* Rh12Ni3Cr (#123): r2SCAN + spin-orbit coupling net spin magnetization 0.32 T
* In4Sb4Se3S (#8): r2SCAN+rVV10 calculated VBM–CBM gap 1.11 eV
* PrTeCl (P4/nmm), electrons: DFT-HSE06 Seebeck coefficient at 600 K and a carrier concentration of 1e+18 cm⁻³ -462 uV/K, Seebeck coefficient at 600 K and a carrier concentration of 1e+19 cm⁻³ -268 uV/K, Seebeck coefficient at 600 K and a carrier concentration of 1e+20 cm⁻³ -102 uV/K
* Zn16Ti7SnO32 (C2/m), (110) surface: DFT-r2SCAN surface energy per unit area 1.31 J/m^2
* Al6Si5 (#167): DFT-HSE06 calculated minimum vertical band gap 1.385 eV, harmonic mean of the directional hole effective masses 0.347 m_e
* Au2LaAs2 (#63): DFT-r2SCAN number of electrons in occupied 5d states per La atom 2.1, number of electrons in occupied 4f states per La atom 0.2, occupied La 4f band center relative to the Fermi level -1.78 eV, number of electrons in occupied 5d states per Au atom 9.7, occupied Au 5d band center relative to the Fermi level -4.46 eV, number of electrons in occupied 4s states per As atom 1.6
* kagome-staircase nickel orthovanadate: r2SCAN+U, at 300 K with vibrations mean atomic volume 10.8 Å³ per atom; vs measured: volume = 10.70 Å³/atom (299 K, diffraction)
* Si-terminated 312 MAX-structured Ti3SiC2(0001) covered by Tl(0001): r2SCAN+rVV10 work of separation W_sep 1.18 J/m^2, adhesion work (no more than twice the surface energy of the metal) 0.94 J/m^2, equilibrium wetting angle θeq 0 deg, metal–substrate distance 2.52 Å
* Al3InAsSb3 (#156), constrained to the InGa3AsSb3 lattice: HSE12 calculated minimum vertical band gap 0.508 eV
* AlBiS2 (#156): DFT-HSE06 calculated electronic band gap Eg with SOC included 0.00 eV
* IO3 (diiodine hexaoxide) (#2): r2SCAN+rVV10 average Bader volume per I atom 11.9 Å3, average Bader volume per O atom 13.8 Å3
* alpha-quartz-type gallium orthoarsenate, As_i center: DFT-HSE06 (remark: further charges may be stable) E(+2/+3) - E_VBM 3.02 eV, E_CBM - E(+2/+3) 2.39 eV, E(+1/+2) - E_VBM 3.30 eV, E_CBM - E(+1/+2) 2.11 eV, E(0/+1) - E_VBM 5.25 eV, E_CBM - E(0/+1) 0.16 eV
* In2Au3Sb (#63): DFT-r2SCAN electric field gradient Vzz at In 3.58 ×10²¹ V/m², EFG asymmetry parameter η at the In site 0.27, magnitude of CQ(In) 66.8 MHz, highest pure quadrupole resonance frequency of indium 11.1 MHz, electric field gradient Vzz at Sb -8.32 ×10²¹ V/m², EFG asymmetry parameter η at the Sb site 0.19
* PtBa4P (#10), (010) plane strained biaxially by -0.5%: rSCAN mean density of states in a window of roughly ±0.2 eV centred on EF 0.636 states/eV per atom
* NbCr2Y4SbO14 (#5): DFT-PBEsol fully quasi-harmonic average linear thermal expansivity at 300 K using the PBEsol functional 8.5 ppm/°C, absolute ratio of negative- to positive-Grüneisen mode contributions to thermal expansion at 300 K (PBEsol) 0.00 %
* Al2V6Ti (#12): DFT-r2SCAN worst-axis ρ0λ 47.3 ×10⁻¹⁶ Ω m²